In₃Pd₆Mn [P2₁/m] / DFT-r2SCAN / mean Bader charge (Mn): 0.85 e / mean Bader charge (Pd): -0.48 e / mean Bader charge (In): 0.68 e
Ca₃CdO₈ [P2] / DFT-r2SCAN / shear modulus: 39 GPa / Young's modulus: 105 GPa
PaO₂HSe [P2₁/m] / r2SCAN shifted to the HSE06 gap / refractive index at long wavelengths: 3.11 / electronic permittivity: 9.68 / refractive index at 589 nm: 3.36 / birefringence at long wavelengths: 0.085 / birefringence at 589 nm: 0.477 / onset of direct absorption at 1 per μm: 1.34 eV
NaBH₄ [Pnma] / DFT-r2SCAN (remark: without LO-TO splitting) / highest zone-center phonon: 2469 cm⁻¹; vs experiment: NaBH4 (crystalline NaBH4, Fm-3m): highest zone-centre phonon = 2330 cm⁻¹ (powder, Raman spectroscopy)
RuLuSr₂O₆ [P2₁/c] / r2SCAN shifted to the HSE06 gap / refractive index at 589 nm (at 11° from a): 2.40 / refractive index at 589 nm (along b): 2.40 / refractive index at 589 nm (at 24° from c): 2.44
AlSe₂ [P1], at the lattice parameters of GaSe₂ / DD-r2SCANH / computed smallest direct gap: 2.355 eV
Al₂ZnAu₆ [Fmmm] / DFT-r2SCAN / states at Fermi level with spin-orbit coupling: 0.25 per eV per atom
Ir₂RhNpB₂ [Cmmm] / DFT-r2SCAN / magnetisation: 0.55 T / spin polarisation at Fermi level: 17 %
MgLiP [Pnma] / DFT-r2SCAN / hole mass (along b): 0.57 m_e / hole mass (along c): 0.79 m_e / hole mass (along a): 1.2 m_e
Tm₅Si₃C [P6₃/mcm] / DFT-r2SCAN / wavelength (dip in reflectance): 660 nm / reflectance (dip in reflectance): 41 %
YP₅ [P2₁/m] / DFT-r2SCAN / elastic constant (C11): 113 GPa / elastic constant (C12): 38.1 GPa / elastic constant (C13): 34.7 GPa / elastic constant (C22): 177 GPa / elastic constant (C23): 35.8 GPa / elastic constant (C33): 147 GPa
Tl2B2Se7 [C2/c] / r2SCAN+rVV10 / highest phonon frequency: 658 cm-1 / highest longitudinal phonon frequency at gamma: 658 cm-1 / mean phonon frequency: 208 cm-1 / Debye temperature of the mean phonon frequency: 398 K / widest phonon gap: 280 cm-1 / zero point energy: 38.6 meV/atom